First-principles data

Task: estimate the r2SCAN+rVV10 result for PbGeTe2 in R3m, rhombohedral.
Answer: crystallographic density D_x 7.25 g cm⁻³ and cohesive energy 3.26 eV atom⁻¹

Q: What does r²SCAN give for InMgTh in P-62m, hexagonal?
A: The mean atomic volume is 27 Å³/atom.

Task: estimate the GGA-PBEsol result for IrMoWTa in F-43m, cubic.
Answer: heat of formation -0.1 eV atom⁻¹

Task: estimate the r²SCAN result for Ta substituting for Hf (site 1 of 2) in Ca3Hf3Sn2C2 in P-4m2 (8.33% Ta).
Answer: lattice parameter a 4.684 angstrom, c lattice constant 9.378 angstrom, average distance from the dopant site to its 2 nearest neighbors 2.416 angstrom and ΔV_atom/V_atom -0.420 %

Task: estimate the r²SCAN result for PtRuZr2 in Fm-3m, cubic.
Answer: crystallographic density D_x 11.03 g cm⁻³, energy relative to the most stable decomposition products 193 meV atom⁻¹, cohesive energy 6.61 eV atom⁻¹ and D(E_F) 0.91 per eV per atom

Task: estimate the PET-OMAD-S (machine-learned potential) result for HgS in P63mc (remark: without LO-TO splitting).
Answer: highest optical phonon frequency at Γ 286 1/cm
Experiment gives HgS (cinnabar, P3121) a highest zone-centre phonon of 347.6 cm⁻¹ (powder, Raman spectroscopy).

Task: estimate the HSE result for WPbBa2O6 in R-3, rhombohedral.
Answer: mean atomic volume 16 Å³/atom

Q: What does r²SCAN give for Ca4PdCd3 in Im-3m?
A: The electron-phonon resistivity at 300 K is 15 μΩ-cm.